Computed values

| Compound | Space group | System | Theory | Remark | Result |
|---|---|---|---|---|---|
| HfCrCo | Amm2 | - | r²SCAN | - | plasma energy 2.04 eV; square root of the mean-square Fermi velocity 1.61 ×10⁵ m/s; λ × ρ_0 21.1 ×10⁻¹⁶ Ω m²; smallest intraband plasma frequency 1.74 eV; maximum Drude plasma frequency 2.24 eV; resistivity scaling figure of merit ρλ for the best axis 17.9 ×10⁻¹⁶ Ω m² |
| monoclinic ZrTi3CrMn3Fe4 | Pm | - | r²SCAN | - | bulk modulus B_0 105 GPa |
| ferroelectric orthorhombic hafnium(IV) oxide | - | O vacancy complexed with an Al substitutional on Hf | HSE | - | charge-state transition level (-/3-) referenced to the VBM 5.72 eV; charge-state transition level (-/3-) under the CBM 0.37 eV |
| monoclinic Hf5TiRh8In2 | P2/m | (100) biaxial strain, ε = +1.2% | GGA-PBEsol | - | volume per atom 16.7 Å³ per atom |
| Y6BiAs2Se3 | C2/m | - | r²SCAN+rVV10 | - | bulk modulus B_0 78 GPa |
| Na3POSe3 | Cmc21 | - | HSE | - | calculated smallest direct gap 3.00 eV; calculated E_gap with SO coupling 2.99 eV |
| orthorhombic KB2TaO6 | Pmn21 | N substitutional on O (site 2 of 4), 1 out of 24 | GGA-PBEsol | - | net spin magnetisation per cell 1 Bohr magnetons; maximum spin magnetic moment on a single atom 0.620 Bohr magnetons |
| MoCr11Si24 | F222 | - | r²SCANh | - | ΔE_f -0.16 eV/atom |
| Ta2WB2 | - | (100)-oriented film, thickness: approx. 12 Å, indexing: ordered cell, substitution: Nb for outermost Ta | GGA-PBEsol | - | electron work function 4.14 eV |
| rhombohedral PaOSBr | R3m | - | r²SCAN shifted to the HSE06 gap+SOC | - | refractive index in the long-wavelength limit 2.55; electronic contribution to the dielectric constant 6.51; refractive index n (λ = 589 nm) 2.85; birefringence in the long-wavelength limit 0.217; Δn(589 nm) 0.337; energy at which direct absorption first reaches 1 per micrometre 2.44 eV |
| rhombohedral Mg12In6Al | R-3 | - | r²SCAN | metallic, and in good metals electrons carry most of the heat | bulk modulus divided by modulus of rigidity 3.75; v_l 3.82 km s⁻¹; transverse speed of sound 1.69 km s⁻¹; Debye-averaged speed of sound 1.91 km s⁻¹; T_Debye 199 K; amorphous limit of the lattice thermal conductivity 0.49 W m-1 K-1 |
| Ba2AmS6 | P42/nmc | - | r²SCAN+rVV10 | - | density-of-states mass of conduction electrons 7.3 m_0; effective density of states in the conduction band at 300 K 4.9e+20 cm⁻³; spacing of the two lowest conduction bands in the spin channel of the CBM 0.00 eV; energy distance to the bottom of the conduction band of opposite spin 1.26 eV; hole effective mass 1.1 m_0; hole DOS mass m_dh 2.5 m_0 |
| cubic Cs2NaZrCl6 | Fm-3m | - | HSE | - | largest sphere-integrated Zr moment magnitude 0.56 Bohr magnetons |
| monoclinic Cd4Hg2Se2TeS3 | C2 | - | HSE | - | lowest zone-center optical phonon frequency (negative if imaginary) 22.22 cm^-1 |
| monoclinic Cs8KYZr3Sb4As4 | C2 | - | HSE | - | calculated E_gap 1.15 eV |
| trigonal CaPtIrO6 | P-31c | at a temperature of 300 K | r²SCAN | - | lattice thermal conductivity κ_L of an individual 100 nm crystallite along the a axis 11 W m-1 K-1; b-axis κ_ph within one 100 nm crystallite 11 W m-1 K-1; lattice thermal conductivity along the c axis within a single 100 nm grain 2.9 W m-1 K-1 |
| tetragonal Cd5TeS4 | I-4m2 | - | r²SCAN+rVV10 | - | sum of the elastic compliance constants s11 and s12 at 0 K 24.5 1/TPa; compliance coefficient S13 (0 K) -19.6 1/TPa; compliance coefficient S33 (0 K) 46.8 1/TPa |
| orthorhombic platinum(IV) fluoride | Fdd2 | at a temperature of 600 K | r²SCAN | - | κ_L,a 1.9 W m-1 K-1; κ_L,b 2.5 W m-1 K-1; κ_lat (c axis) 1.3 W m-1 K-1 |
| thortveitite-type indium digermanate | C2/m | - | GGA-PBEsol | - | lowest zone-center optical phonon frequency (negative if imaginary) -65.98 cm^-1; mean electronic dielectric constant ε_∞ 3.995; long-wavelength refractive index n_∞ averaged over polarisation directions 1.999 |
| AgMnTe2 | P21/m | - | HSE | - | calculated bandgap E_g for a single spin orientation 1.55 eV |
| tetragonal Ti5Tc4Cu | P4/mmm | - | r²SCAN | - | electron occupation of the 3d subshell per titanium atom 2.9; occupied Ti 3d band centre relative to E_F -1.89 eV; electron occupation of the 4d subshell per technetium atom 6.3; occupied Tc 4d band centre relative to E_F -2.05 eV; electron occupation of the 3d subshell per copper atom 9.6; occupied Cu 3d band centre relative to E_F -3.61 eV |
| tetragonal Ba4Zr3O10 | I4/mmm | - | an estimate of Ce³⁺'s light (PBEsol ΔSCF and a learned potential's force constants) | - | Ce(III) luminescence Stokes shift (est.) 0.34 eV; estimated bandwidth of each component of the Ce³⁺ emission doublet at 300 K 239 meV |
| rhombohedral Ra2AcRuO6 | R-3 | - | r²SCAN | - | in-plane electron effective mass m*_ab 1.2 m_0; electron effective mass along c 1.1 m_0 |
| CaMnGe2O6 | C2/c | at 600 K | r²SCAN+U | - | lattice thermal conductivity κ_L of an individual 100 nm crystallite along the a axis 2.1 W m-1 K-1; b-axis κ_ph within one 100 nm crystallite 1.7 W m-1 K-1; lattice thermal conductivity along the c axis within a single 100 nm grain 3.0 W m-1 K-1 |